DFT results

According to r2SCAN+D3, LiCrGe$_2$O$_6$ (P2$_1$/c) has a spin moment at the Cr site of 2.35 μB. Experimentally, it has an ordered moment of 2.33 μB (monoclinic pyroxene, low-temperature, powder, for Cr, neutron diffraction).
At the r2SCAN level, a hafnium-site vacancy complexed with a fluorine substitutional on oxygen in HfO$_2$ (Pca2$_1$) (remark: F_O–v_Hf can rearrange into a lower defect; v_Hf can rearrange into a lower defect) shows an E$_{bind}$ (> 0 is attractive) for (F$_{O}$–V$_{Hf}$)$^{-}$ formed from F$_{O}^{+}$ + V$_{Hf}^{2-}$ of 1.14 eV.
According to rMS-RPBEl, Hf$_2$Co (I4/mcm) has a DOS near E$_F$ (about ±0.2 eV) of 0.976 states/eV per atom.
At the r2SCAN+U level, LiInMo3O8 (P3m1) shows a vibrational frequency with the highest IR intensity of 469 1/cm, an integrated IR intensity (strongest peak) of 1736 km/mol, a total IR intensity of 10502 km/mol and a highest polar longitudinal optical phonon frequency of 843 1/cm.
At the r2SCAN with spin–orbit coupling level, free carriers (electrons) in Sr$_2$Zn$_3$(PO$_4$)$_2$(TeO$_3$)$_2$ (P2$_1$/c) shows a thermoelectric power (TEP) at 300 K with doping of 1e+18 per cubic centimetre of -552 μV K⁻¹, a thermoelectric power (TEP) at 300 K with doping of 1e+19 per cubic centimetre of -355 μV K⁻¹, a thermoelectric power (TEP) at 300 K with doping of 1e+20 per cubic centimetre of -166 μV K⁻¹ and a thermoelectric power (TEP) at 300 K with doping of 1e+21 per cubic centimetre of -47 μV K⁻¹.
At the r2SCAN level, SrPd$_2$PtAs (P4/nmm) shows a cell volume per atom of 19.6 Å³ per atom.
According to r2SCAN, LiBaAlSb2 (I-4m2) has a formation enthalpy of -0.84 eV atom⁻¹.
At the r2SCANh level, ordered In$_{0.6}$Ga$_{0.4}$P$_{0.8}$Sb$_{0.2}$ (Cm) (shear strain of +1.5% between the [100] and [010] directions) shows a computed electronic band gap of 1.33 eV.
At the r2SCAN+rVV10 level, Au2S (P4/nmm) shows a mean net atomic charge of Au from Bader analysis of 0.17 e and a mean net atomic charge of S from Bader analysis of -0.33 e.
At the r2SCAN with HSE06 band edges level, a sulfur substitutional on arsenic in MgAs$_4$ (P4$_1$2$_1$2) (Wyckoff site 8b, x = 0.02, y = 0.9, z = 0.13) shows a ZPL for capture of a valence-band hole (initial charge state 0) of 0.93 eV, a d$_{FC}$ (hole capture, initial charge state 0) of 0.47 eV, a mean phonon energy of the q → q + 1 hole-capture transition with q = 0 of 16 meV, a lower bound on the Huang–Rhys factor S for hole capture in charge state 0 of 28.3, a classical barrier ΔE$_b$ for non-radiative hole capture in the 0 charge state of 0.12 eV and an emission maximum assuming radiative hole capture by a center of charge 0 of 0.47 eV.
According to r2SCAN+rVV10, tetragonal BaS$_3$(101) on a tetragonal PdSe(110) substrate has an interface dipole barrier of -0.816 eV.
According to r2SCAN, LaRh$_2$Ge$_2$ (P4/nmm) has a lightness (L*) of 73, a CIELAB a* of 2, a CIELAB b* of 1 and a colour coordinate C* (CIELAB) of 2.
According to PBEsol, the (110) surface of Sr4Mg3Ag (P4/mmm) (5.7 Å film) has a surface energy σ of 0.51 J m⁻².
At the r2SCAN level, a rubidium substitutional on potassium in K$_3$NaFeCl$_6$ (R$\bar{3}$c) (on 1 of 12 sublattice sites) (remark: doubtful: the cells may differ in a second way, such as a distortion that only some of them made, so their differences needn't come from the stated change) shows a computed largest spacing between adjacent energy levels near the Fermi level of 1.459 eV and a computed energy gap between occupied and unoccupied states of 1.138 eV.
According to r2SCAN, Sc$_3$CSb (Pm$\bar{3}$m) has a bulk modulus of 107 GPa.
According to r2SCAN with spin–orbit coupling, CuSnIrS4 (Imma) (remark: The undoped crystal's own electrons and holes change the coefficient by 10 μV/K or more up to 10¹⁹ per cm³ at 900 K, and the second set's often at heavier doping and lower temperature too. Those values hang on the gap, and on giving electrons and holes the same relaxation time. r2SCAN usually makes a gap too narrow. HSE06 gives these bands a gap of 1.54 eV) has a 600 K thermoelectric power (TEP) without doping of -311 μV K⁻¹ and a 900 K thermoelectric power (TEP) without doping of -323 μV K⁻¹.
According to HSE06, the (001) surface of BiSc3S6 (P21/m) (ending in Sc over S, from the bulk band edges) has a surface electron affinity of 3.42 eV.
According to PET-MAD-S 1.6 (machine-learned potential), MgZn3Se4 (C2/m) (remark: without LO-TO splitting) has a top zone-centre optical mode of 266 1/cm.
According to r2SCAN+rVV10, CaYbBr4 (C2/m) has a CB effective mass m$_n$* within the layers of 0.58 m0, an n-type DOS effective mass of 2.0 m0, an effective density of states in the conduction band at 300 K of 7.1e+19 cm⁻³, an energy separation to the next conduction band of 0.06 eV, an effective hole mass in the layer plane of 42 m0 and a hole density-of-states effective mass of 39 m0.
At the r2SCAN level, the (100) surface of TiSn2O4 (P42/mbc) (ending in Sn (out of SnO2) over 2 O (out of SnO2) and Sn, from the bulk band edges) shows a surface ionization potential of 4.48 eV.
At the r2SCAN level, Mg6AuAl2 (P-62m) (remark: metallic, and in good metals electrons carry most of the heat) shows a ratio of bulk modulus to shear modulus of 2.00, a longitudinal sound velocity v$_L$ of 4.98 km s⁻¹, a shear wave velocity of 2.73 km s⁻¹, an average sound speed v$_{avg}$ of 3.04 km s⁻¹, a θ$_D$ of 334 K and a glass limit of κ$_{lat}$ of 0.79 W m⁻¹ K⁻¹.
According to r2SCAN with spin–orbit coupling, CsPdHCl6 (P-1) has a hole-band spin splitting of 0.00 meV, a valence-band linear Rashba/Dresselhaus spin-splitting coefficient of 0.00 eV Å, a CB spin splitting of 0.00 meV and a spin-splitting coefficient α for conduction electrons of 0.00 eV Å.
According to r2SCAN, ZnAlAsSe (Pmm2) has a total magnetic moment per atom of 0.00 Bohr magnetons per atom.
According to r2SCAN+U, Sr2NiSbO6 (C2/m) has a first-neighbor distance r(Ni–O) of 1.93 Å, a first-neighbor distance r(Sb–O) of 1.95 Å and a first-neighbor distance r(Sr–O) of 2.53 Å.